r²SCAN+SOC gives the Ga5PtRh4(110) surface in P4/mmm (8.3 Å thick layer) (remark: doubtful: it includes the strain energy of another functional's geometry) a γ_surf of 1.38 J/m2.
r²SCAN with HSE06 band edges gives the Sr vacancy in Ca5S6Sr in C2/m a ZPL energy for electron capture by the +2 charge state of 2.45 eV, a reorganisation energy λ for electron capture by a centre of charge +2 of 1.49 eV, a mean phonon energy of the q → q − 1 electron-capture transition with q = +2 of 24 meV, a lower bound to the Huang-Rhys S factor for electron capture at a centre in charge state +2 of 61.2, a classical NMP barrier (e⁻ capture, initial charge state +2) of 0.15 eV and a luminescence peak if a centre of charge +2 captures an electron radiatively of 0.96 eV.
r²SCAN+rVV10 gives a CdTe (100)/Ba5Sb4 (100) junction an interfacial work of separation of 1.39 J/m2, a closest atomic contact across the interface of 2.83 angstrom and a potential step due to the interface dipole of 1.05 eV.
r²SCAN+rVV10 gives BaZnO2 in Cmcm a B_0 of 105 GPa.
r2SCAN meta-GGA predicts that Al5O12Sc3 in Ia-3d has a four-phonon scattering fraction for heat-carrying modes at 300 K from the Boltzmann transport equation with r2SCAN of 5.0 % and a κ_lat/α_linear (r2SCAN, 300 K) of 0.62 MW/m.
HSE06 hybrid DFT predicts that KGe2VCl8 in P-1 has a calculated minimum direct band gap of 2.41 eV.
r2SCAN meta-GGA gives Ge5Pd3Y2 in Ibam an unscreened free-electron (Drude) plasma energy of 3.23 eV, a smallest principal Drude plasma energy ħω_p of 2.40 eV, a lowest plasmon frequency of 15.72 eV, a plasmonic figure of merit −ε′/ε″ at 633 nm of 0.09, a solar absorptance at zero transmittance of 41 % and a visible light transmittance of a 10 nm film of 24 %.
HSE06 hybrid DFT gives ULMOF-2 (C14H8Li2O4) a calculated band gap E_g of 3.57 eV.
r²SCAN+rVV10 predicts that the CdHg2MgTe4(001) surface in I-42m has a surface IP of 5.63 eV.
r2SCAN meta-GGA gives Au3Pd4Ti2 in C2/m a reflectance at 450 nm of 57 %, a reflectance at 550 nm of 56 %, a reflectance at 633 nm of 54 % and a reflectance at 650 nm of 54 %.
r²SCAN+U gives Li3O10V5 in P-1 a hole effective mass at 25° from the normal to the ac plane of 9.3 m0, a m* of holes at 17° from the a-axis of 14 m0 and a m_h* at 9° from [1−1−1] of 23 m0.
r²SCAN+rVV10 predicts that Br6LaNa2Tl in R3 has a Tl-site V_zz of 5.75 ×10²¹ V/m², an electric field gradient asymmetry η at the thallium nucleus of 0.00, a La-site V_zz of 1.02 ×10²¹ V/m², an electric field gradient asymmetry η at the lanthanum nucleus of 0.00, a magnitude of the La quadrupole coupling constant of 5.08 MHz and a highest pure quadrupole resonance frequency of lanthanum of 1.09 MHz.
r²SCAN+rVV10 predicts that K2Se3Sn in P-1 (for T = 300 K) has a lattice thermal conductivity of 0.63 W/(m·K), an isotopically pure lattice thermal conductivity of 0.63 W/(m·K), a lattice thermal conductivity of a polycrystal with 100 nm grains of 0.54 W/(m·K), a thermal diffusivity due to phonons of 0.51 mm²/s, an isochoric volumetric heat capacity of 1.23 MJ/(m³ K) and a heat-capacity-weighted anharmonic linewidth (% of frequency) of 5.0.
r2SCAN meta-GGA gives ZrTiIr2 in P4/mmm a total spin moment (SOC included) of 0.16 μB per formula unit.
BEEF-vdW predicts that HLi in R3m (biaxially strained by -4.5% in the (0001) plane) has a volume per atom of 7.4 Å³ per atom. When unstrained HLi (Fm-3m) is measured, the volume is 8.45 Å³/atom (diffraction).
r2SCAN meta-GGA predicts that CoNi3Si8 in Pm-3m has a density ρ of 4.98 g/cc, a formation energy with respect to competing phases of -18 meV/atom, a cohesive energy per atom of 5.07 eV atom⁻¹ and a total DOS at the Fermi energy of 0.14 per eV per atom.
r²SCAN+rVV10 gives BaPt2Sb2 in C2/m a calculated band gap E_g of 0.00 eV. In the lab, BaPt2Sb2 (C2/m) shows a band gap of 0 eV (monoclinic variant of CaBe2Ge2 type, a metal, no gap).
r2SCAN meta-GGA gives KAlF4 in P21/m a highest polar longitudinal optical phonon frequency of 787 cm⁻¹.
r2SCAN meta-GGA gives BCu2Pd6 in Fm-3m a B_0 of 171 GPa.
r2SCAN meta-GGA gives C13H19N3O5 in P2_1 a r2SCAN band gap without spin-orbit coupling of 3.46 eV.
SOGGA11 gives AuAg3In2 in Pm a calculated band gap E_g of 0.00 eV.
HISS predicts that the AsGa3InP3(11-20) surface in R3m (7.9 Å thick layer) has a surface EA of 3.81 eV.
HSE06 + SOC predicts that electrons in the conduction band of HNa2O4P in P2_1/c has a S (600 K, doping 1e+18 cm⁻³) of -495 μV K⁻¹, a S (600 K, doping 1e+19 cm⁻³) of -299 μV K⁻¹ and a S (600 K, doping 1e+20 cm⁻³) of -125 μV K⁻¹.
r²SCAN+rVV10 shifted to the HSE06 gap gives Br8NaRb4Tl3 in R-3m a direct-transition absorption onset at α = 1 × 10⁴ cm⁻¹ of 4.43 eV, a calculated excess of the optical onset over the energy gap of 0.17 eV, a direct-transition absorption onset at α = 10 × 10⁴ cm⁻¹ of 5.08 eV, a coefficient of direct absorption for 589 nm light of 0.00 per μm and a photovoltaic efficiency limit of a 0.5 μm film from direct optical transitions of 0.0 %.
HSE06 hybrid DFT gives Cu(AsF6)F in Imma a calculated minimum direct band gap of 5.00 eV.
r²SCAN+rVV10 predicts that Ta(110) on ZrO2(210) (polar orthorhombic hafnia structure) has an interfacial distance of 1.37 angstrom.
r2SCAN meta-GGA gives NaP24PaRu8 in Pm-3 a magnetic moment of 0.00 μ_B/atom.
r2SCAN meta-GGA predicts that Fe2Rh3 in I4/mmm has a volume-normalized absorption cross section of a small nanosphere in water (400–700 nm) of 11 μm²/μm³ and a volume-normalized absorption cross section of a small nanosphere in water (700–1350 nm) of 3.3 μm²/μm³.
r2SCAN meta-GGA predicts that W2N in P63/mmc has a temperature coefficient of resistivity at 300 K of 0.39 % per K, an electrical resistivity at 77 K of 2.9 μΩ·cm, a 8 nm wire resistivity at 300 K along the best of three axes of 27 μΩ·cm, an electronic mean free path λ at T = 300 K weighted by contribution to the current of 4.2 nm, a τ_Drude (300 K) of 7.1 fs and a κ_el at 300 K from the Wiedemann–Franz relation of 33 W/(m·K).
r²SCAN+D3(BJ) predicts that S2Se4Ta2Ti in P3m1 has a calculated band gap E_g of 0.00 eV.
r²SCAN+rVV10 predicts that a cubic TaN (100)/ferroelectric orthorhombic ZrO2 (100) junction has a closest atomic contact across the interface of 2.06 angstrom and a potential step due to the interface dipole of -1.21 eV.
rVV10 gives TaSn2S6 in R-3 a density of states within about 0.2 eV of the Fermi energy of 0.256 states/eV per atom, an arithmetic mean of the Voigt and Reuss shear moduli of 20.46 GPa, a Hill-averaged Young's modulus of 51.82 GPa, a stiffness matrix element C11 of 116.1 GPa, a stiffness matrix element C12 of 36.78 GPa and a stiffness matrix element C13 of 14.67 GPa.